Within GGA-PBEsol, Hf3Zr3N (space group P31m) is found to have an average volume per atom of 20 Å^3/atom. Within PBEsol+DMFT at 600 K, paramagnetic, CoICl (space group I212121) (double counting: following, kelvin: 600) is found to have a PM-state E_gap (DMFT) of 3.9 eV, a max. long-lived local moment mz (DMFT, PM phase) of 2.9 Bohr magnetons and a largest DMFT instantaneous local moment m_inst along the spin quantisation axis of 2.89 Bohr magnetons. Within GGA-PBE, Cu3Au-type HfRh3 is found to have a ρ of 13.17 g/cc, an energy above the lowest-energy combination of other phases of -138 meV/atom, an E_coh per atom of 6.62 eV per atom and a density of states at the Fermi level of 0.93 per eV per atom. Within r²SCAN, of the electrons alone, at long wavelengths, PbSiTe3 (space group Cmc21) is found to have a Δn of 0.534 and an optical refractive index of 3.173. CuV2S4 (space group Fd-3m) was studied in r²SCAN, where its average volume per atom equals 17 Å^3/atom. Within an independent-particle absorption spectrum (r²SCAN, shifted to HSE06's gap), LiAg2IrF6 (space group R-3) (gap: HSE06, wavelength: 589, thickness: 500) is found to have an Abbe number of 39.7. PtCrO4 (space group I41md) was studied in PBEsol+DMFT at 600 K, paramagnetic, where its largest DMFT instantaneous local moment m_inst along the spin quantisation axis equals 2.70 Bohr magnetons, its max. long-lived local moment mz (DMFT, PM phase) equals 2.4 Bohr magnetons and its PM-state E_gap (DMFT) equals 0.0 eV. Sr5Au2O8 (space group I4/mmm) was studied in r²SCAN, where its calculated direct gap Eg^dir equals 2.13 eV. The (100) face of AgInBi (space group Imm2) (t_film = 8.0 Å) was studied in RPBE (remark: doubtful: it includes the strain energy of another functional's geometry), where its surface energy per unit area equals 0.2 J/m2. MgNb2Si2 (space group P4/mbm) was studied in r²SCAN, where its average volume per atom equals 16 Å^3/atom. Within r²SCAN+rVV10, CsSnBSe3 (space group Cc) is found to have a net spin moment of 0.0 μB per atom. Within r²SCAN, Heusler Ni2NbAl is found to have a calculated band gap of 0.0 eV. Measurements on it find a band gap of 0 eV (Heusler, a metal, no gap). Within GGA-PBEsol, BAl2As3 (space group P3m1) is found to have an average volume per atom of 20 Å^3/atom. Within r²SCAN+rVV10, Nb2PTe2 (space group P63/mmc) is found to have an average volume per atom of 22 Å^3/atom. TiSnSb (space group Fddd) was studied in r²SCAN, where its average volume per atom equals 22 Å^3/atom. Experimentally, it has a volume of 21.56 Å³/atom (diffraction). Within HSE, SrZnF4 (space group I41/a) is found to have a calculated band gap of 7.7 eV.